SrTeO₄ (strontium tellurate) (Pbcn) by r2SCAN, harmonic => ratio of the lowest phonon gap's upper edge to its lower (1 if there is no gap) by r2SCAN 1.04, zero-point energy by r2SCAN 67.4 meV per atom, vibrational entropy at 298 K by r2SCAN 126.0 J/(mol K)
stannite CdCu₂SiTe₄ (I4̄2m) by r2SCAN+rVV10, harmonic, at constant volume => harmonic heat capacity at 298 K by r2SCAN 189.6 J/(mol K)
Ba₂N₃Nb (C2/c) by r²SCAN => isochoric heat capacity (50 K) 39.0 J/(mol K), isochoric heat capacity (100 K) 73.2 J/(mol K), isochoric heat capacity (200 K) 107.4 J/(mol K), isochoric heat capacity (298 K) 123.6 J/(mol K), isochoric heat capacity (600 K) 141.0 J/(mol K), isochoric heat capacity (1000 K) 146.4 J/(mol K)
Al₂S₂Se (Imm2) by r²SCAN => lowest optical phonon at the zone centre (negative if imaginary) 64.41 cm⁻¹, mean linear thermal expansion coefficient at 300 K 7.693 10⁻⁶/K, mean Grüneisen parameter at 300 K 0.516, heat capacity at constant pressure at 300 K 107.10 J/(mol K), entropy at 298.15 K 129.15 J/(mol K)
Tl2U3S8 (C2/m) by r2SCAN+rVV10 => energy above hull 69 meV/atom, cohesive energy 4.95 eV/atom, states at Fermi level 0.09 per eV per atom, unenhanced Sommerfeld coefficient 2.6 mJ/(mol K²), density 5.90 g/cm³, formation energy with spin-orbit coupling -1.306 eV/atom
Cu₂MnPt (I4/mmm) by r²SCAN => energy above hull 70 meV/atom, cohesive energy 4.48 eV/atom, states at Fermi level 0.33 per eV per atom, unenhanced Sommerfeld coefficient 3.16 mJ/(mol K²), density 11.83 g/cm³, formation energy with spin-orbit coupling -0.297 eV/atom
Bi₃Ni (Im3̄) by r2SCAN+rVV10 => energy above hull 15 meV/atom, cohesive energy 3.12 eV/atom, states at Fermi level 0.61 per eV per atom, unenhanced Sommerfeld coefficient 5.80 mJ/(mol K²), density 10.52 g/cm³, formation energy with spin-orbit coupling 0.058 eV/atom [experimental value: Bi3Ni (Pnma): density 10.9 g/cm³ (single crystal, X-ray density, X-ray diffraction); Bi3Ni (Pnma): Sommerfeld coefficient 11.08 mJ/(mol K²) (from the low-temperature heat capacity, on a polycrystal), formation enthalpy -8.001 kJ/mol, or -0.02073 eV/atom (298.15 K, solution calorimetry in liquid Bi)]
Ba₂BiO₆Y (R3̄) by r²SCAN => vibrational entropy (50 K) 29 J/(mol K), vibrational entropy (100 K) 88 J/(mol K), vibrational entropy (200 K) 193 J/(mol K), vibrational entropy (298 K) 272 J/(mol K), vibrational entropy (600 K) 430 J/(mol K), vibrational entropy (1000 K) 554 J/(mol K)
Mn3NiSi4 (R3), double counting: fixed, bands: pbesol, kelvin: 600 by PBEsol+DMFT at 600 K with a fixed double counting => magnetic ions' share of the states at the poorer edge of the gap by DMFT, taken as 0 if there is no gap or a wide band sets it 0.00 %, electronic heat capacity coefficient by DMFT 31.2 mJ/(mol K²)
AgBiS₃Sn (P2₁/m) by r2SCAN+rVV10 => vibrational entropy (50 K) 51.6 J/(mol K), vibrational entropy (100 K) 112.2 J/(mol K), vibrational entropy (200 K) 198.6 J/(mol K), vibrational entropy (298 K) 254.4 J/(mol K), vibrational entropy (600 K) 356.4 J/(mol K), vibrational entropy (1000 K) 432.6 J/(mol K)
FeK₄Te₃ (P2₁/m) by PET-OMat, harmonic, at constant volume, on a structure that the potential relaxed and DFT didn't => harmonic heat capacity at 298 K by a learned potential 195.2 J/(mol K)
ordered SrIn₁.₅Ga₀.₅ (Cm) by r²SCAN => energy above hull 46 meV/atom, cohesive energy 2.84 eV/atom, states at Fermi level 0.26 per eV per atom, unenhanced Sommerfeld coefficient 1.83 mJ/(mol K²), density 5.76 g/cm³
CGeMo₂ (P6₃/mmc) by r²SCAN => energy above hull 96 meV/atom, cohesive energy 5.75 eV/atom, states at Fermi level 0.51 per eV per atom, unenhanced Sommerfeld coefficient 4.84 mJ/(mol K²), density 8.65 g/cm³
InSbSe₄ (P2/m) by r2SCAN+rVV10 => vibrational entropy (50 K) 36.0 J/(mol K), vibrational entropy (100 K) 94.8 J/(mol K), vibrational entropy (200 K) 182.4 J/(mol K), vibrational entropy (298 K) 238.8 J/(mol K), vibrational entropy (600 K) 341.4 J/(mol K), vibrational entropy (1000 K) 417.0 J/(mol K)
Al11S16 (P-4m2) by r²SCAN => energy above hull 30 meV/atom, cohesive energy 4.41 eV/atom, states at Fermi level 0.11 per eV per atom, unenhanced Sommerfeld coefficient 7.0 mJ/(mol K²), density 2.72 g/cm³
Cl₃CrRb (P1̄) by r2SCAN+U+rVV10 => isochoric heat capacity (50 K) 51.0 J/(mol K), isochoric heat capacity (100 K) 87.0 J/(mol K), isochoric heat capacity (200 K) 111.5 J/(mol K), isochoric heat capacity (298 K) 118.5 J/(mol K), isochoric heat capacity (600 K) 123.0 J/(mol K), isochoric heat capacity (1000 K) 124.0 J/(mol K) [experimental value: Cl3CrRb (phase not stated): heat capacity 131.1 J/(mol K) (298 K, adiabatic calorimetry)]
Mg2Ni3In3 (P63/mcm) by r²SCAN => energy above hull 79 meV/atom, cohesive energy 3.21 eV/atom, states at Fermi level 0.32 per eV per atom, unenhanced Sommerfeld coefficient 6.08 mJ/(mol K²), density 7.11 g/cm³
NbS₃V₂ (R32) by PBEsol+DMFT => electronic heat capacity coefficient γ 17.694 mJ/(mol K²)
InNb₂Ru₃ (P4/mmm) by r²SCAN => energy above hull 45 meV/atom, cohesive energy 5.99 eV/atom, states at Fermi level 0.64 per eV per atom, unenhanced Sommerfeld coefficient 9.00 mJ/(mol K²), density 10.42 g/cm³
MoTiV₂ (Immm) by r²SCAN => energy above hull 36 meV/atom, cohesive energy 4.96 eV/atom, states at Fermi level 1.11 per eV per atom, unenhanced Sommerfeld coefficient 10.44 mJ/(mol K²), density 6.90 g/cm³
NiPS (Pca2₁), (010) facet, film thickness 11.0 Å by PBEsol+DMFT => electronic heat capacity coefficient γ 3.924 mJ/(mol K²)
S₂Se₄V₂W (P3m1), [112̄0], [11̄00] shear strain component = +1.5% by PBEsol+DMFT => electronic heat capacity coefficient γ 27.945 mJ/(mol K²)
Ag₃Sn₄Te₈ (C2/m) by r2SCAN+rVV10 => energy above hull 44 meV/atom, cohesive energy 3.06 eV/atom, states at Fermi level 0.39 per eV per atom, unenhanced Sommerfeld coefficient 13.8 mJ/(mol K²), density 7.01 g/cm³, formation energy with spin-orbit coupling -0.156 eV/atom
AgIr₂Sc₄ (R3̄m) by r²SCAN => energy above hull 7 meV/atom, cohesive energy 5.52 eV/atom, states at Fermi level 0.59 per eV per atom, unenhanced Sommerfeld coefficient 9.73 mJ/(mol K²), density 8.24 g/cm³, formation energy with spin-orbit coupling -0.767 eV/atom